Simulation summary

Within PBE, a Σ5(210) Fe bicrystal with B and Y at the boundary is found to have a γ_GB of -2.58 J/m², an average segregation energy of -2.37 eV per solute and a grain boundary excess volume per unit area of 1.42 Å.
Within DFT-PBEsol, rutile GeO2 (P42/mnm, #136) (under an applied pressure of 4 GPa) is found to have an elastic stiffness constant C13 of 181.6 GPa, an elastic stiffness constant C33 of 557.0 GPa, an elastic stiffness constant C44 of 148.8 GPa, a Poisson's ratio (Voigt–Reuss–Hill average) of 0.270, a longitudinal wave velocity of the polycrystalline aggregate of 8.345 km s⁻¹ and a transverse sound velocity v_t of the polycrystalline aggregate of 4.684 km s⁻¹. As measured, GeO2 (P42/mnm) at ambient pressure has a C13 of 187.4 GPa (single crystal, ultrasonics) and a C33 of 599.4 GPa (single crystal, ultrasonics). As measured, GeO2 (rutile structure, P42/mnm) at ambient pressure has a C44 of 161.5 GPa (298 K). As measured, GeO2 (rutile, P42/mnm) at ambient pressure has a Poisson's ratio of 0.256 (293 K, Hill average of single-crystal elastic constants, ultrasonic pulse), a longitudinal speed of sound of 8.56 km/s (293 K, Hill average of single-crystal elastic constants, ultrasonic pulse) and a transverse speed of sound of 4.9 km/s (298 K).
hexagonal K2SiF6 was studied in DFT-HSE06, where its calculated band gap equals 9.97 eV. Experiment gives K2SiF6 (Fm-3m) an optical gap of 9.6 eV (powder, 7.3 K, exciton peak in synchrotron VUV luminescence excitation spectrum).
Within PBE disordered spins, mean field, L12 Fe3Ga (Pm-3m, #221) (transition: Curie) is found to have a mean-field estimate of the Curie point from a disordered-spin calculation of 1563 K.
Within DFT-PBE, orthorhombic TiAsS (Immm, #71) is found to have a magnetization M of 0.00 Bohr magnetons per atom.
monoclinic Pb2CuIn3Se7 (Cm, #8) was studied in DFT-r2SCAN, where its heat of formation equals -0.59 eV/atom.
Within r2SCAN+rVV10, cubic perovskite BaRuO3 is found to have a mass density of 7.42 g/cm^3, an energy relative to competing phases of 23 meV/atom, a cohesive energy per atom of 5.58 eV/atom and a density of states at the Fermi level of 0.24 per eV per atom.
Within r2SCAN+rVV10, TlF (P-43m) is found to have a mass density of 8.90 g/cm^3, an energy relative to competing phases of 36 meV/atom and a cohesive energy per atom of 3.47 eV/atom. As measured, TlF (Pbcm) has a density of 8.36 g/cm³ (293 K) and a cohesive energy of 582 kJ/mol (heats of formation).
Within DFT-r2SCAN, cubic Li2MgGe (Fm-3m, #225) is found to have a plasma energy (minimum over polarisation directions) of 4.21 eV, a solar-weighted absorptance of a planar surface of 51 %, a LSPR quality factor −ε′/ε″ (λ = 250 nm) of 1.30, a reflectance at 250 nm of 66 % and a T_vis (daylight, 10 nm thick film) of 19 %.
Within PET-MAD-S 1.6 (machine-learned potential), TaNbP2O10 (Pm) is found to have a lowest zone-centre optic mode frequency (negative when imaginary) of -479.9 cm-1.
AlB2-type ZrB2 was studied in PET-OMat-S (machine-learned potential), where its bulk elastic modulus equals 226 GPa. When it is measured, the bulk modulus is 218 GPa.
Within PET-OMAD-S (machine-learned potential), γ-TiAl (uniaxially strained by -2.4% along [110]) is found to have an average volume per atom of 15.7 A^3/atom.